First-principles data

compound	space group	case	functional	result	observed
LiCaSn	P-6m2	Zn substituting for Li (3-fold site), 1 in 12	DFT (r2SCAN)	unit cell dimension a 4.873 Å; c-axis lattice parameter 10.88 Å; average nearest-neighbor distance at the 3-coordinate dopant site 2.776 Å; lattice volume change on a per-atom basis -0.733 %	-
GaCaGeH	P3m1	-	DFT (PBEsol)	unit cell dimension a 4.102 Å; c-axis lattice parameter 4.660 Å; crystal density 4.485 g/cm3; mean distance to the closest neighbouring atom 2.078 Å; mean separation ⟨d⟩ between germanium and its 3 closest neighbors 2.455 Å	a = 4.151, c = 4.8 Å (diffraction)